Computed values

Calculations on LuOs3B2 in P6/mmm with r2SCAN meta-GGA yield a hyperbolic window width of 0.00 eV and an absorptive part ε_2 of the interband dielectric function averaged from 800 to 2500 nm of 43.
Calculations on rock-salt SrTe with BLYP yield a B_0 of 29 GPa. Experimentally, SrTe (Fm-3m) has a bulk modulus of 39.5 GPa (powder).
With r2SCAN meta-GGA, we obtain for Nb4Bi5AgO18 in Cm an average net Bader charge per Ag atom of 0.72 e, an average net Bader charge per Bi atom of 1.99 e, an average net Bader charge per Nb atom of 2.85 e and an average net Bader charge per O atom of -1.23 e.
With r2SCAN meta-GGA, we obtain for CuRh5Mn2B2 in P4/mbm an electronic density of states at the Fermi level N(E_F) of 0.41 per eV per atom.
With r2SCAN with HSE06 band edges, we obtain for the H_i defect in rutile SnO2 a donor ionization energy (+1/0) of 0.02 eV.
Calculations on AlNa3H6 in P21/c with r2SCAN meta-GGA yield a Na RMS displacement per axis at 298 K of 0.145 Å, an Al RMS displacement per axis at 298 K of 0.101 Å and a H RMS displacement per axis at 298 K of 0.180 Å.
With r2SCAN+U, we obtain for Co2B2O5 in P-1 (temp. 300 K) a lattice thermal conductivity along the a axis within a single 100 nm grain of 4.7 W m-1 K-1, a b-axis κ_ph within one 100 nm crystallite of 3.7 W m-1 K-1 and a grain-interior phonon thermal conductivity parallel to c at 100 nm grain size of 3.6 W m-1 K-1.
With r2SCAN meta-GGA, we obtain for VTi5C3 in C2/m a distance between the nearest vanadium and carbon atoms of 2.05 Å and a distance between the nearest titanium and carbon atoms of 2.08 Å.
Calculations on electron transport in Ti7Ba2O16 in R-3 with r2SCAN + SOC (remark: The electrons are so heavy that they may hop rather than move in bands, which the calculation assumes) yield a Seebeck coefficient S at T = 900 K and doping concentration 1e+18 cm⁻³ of -876 uV/K, a Seebeck coefficient S at T = 900 K and doping concentration 1e+19 cm⁻³ of -677 uV/K, a Seebeck coefficient S at T = 900 K and doping concentration 1e+20 cm⁻³ of -478 uV/K and a Seebeck coefficient S at T = 900 K and doping concentration 1e+21 cm⁻³ of -278 uV/K.
With r2SCAN meta-GGA, we obtain for In2Mg in P2/m a hyperbolic window width of 0.00 eV and an absorptive part ε_2 of the interband dielectric function averaged from 800 to 2500 nm of 76.
Calculations on Ga7CdBa2 in P-4m2 with r2SCAN meta-GGA yield an unscreened intraband plasma energy of 3.93 eV, a minimum principal-axis bare plasma energy ħω_p,min of 2.68 eV, a first (lowest) plasmon energy of 11.60 eV, a localised surface plasmon Q factor (−ε_1/ε_2) for 633 nm light of 0.05, a solar-weighted absorptance of an optically thick sample of 39 % and a fraction of daylight transmitted by a 10-nm-thick film of 19 %.
With r2SCAN meta-GGA, we obtain for Y2GaGe in P21/m a B_0 of 80 GPa.
With r2SCAN meta-GGA, we obtain for Y3TaO7 in C2221 a maximum thickness-shear-mode (TSM) coupling coefficient k² of 0.2 %, a maximum e_31,f of 0.27 C/m2 and a highest figure of merit for piezoelectric energy harvesting of 0.4 GPa.
Calculations on ZrCs2I5Br in I4mm with HSE06 hybrid DFT yield a calculated E_gap of 2.59 eV.
With r2SCAN+rVV10, we obtain for Co2SeS in P2 a Co 3d projected DOS at the Fermi level (states/eV per Co atom) of 0.63, a Se 4p projected DOS at the Fermi level (states/eV per Se atom) of 0.30 and a S 3p projected DOS at the Fermi level (states/eV per S atom) of 0.27.
Calculations on a sheet of SnAsSe3 (two layers, turned 180°, Se over Se) with BEEF-vdW yield a DOS near E_F (about ±0.2 eV) of 0.602 states/eV per atom and a binding energy per unit area between the two layers of 0.168 J/m2.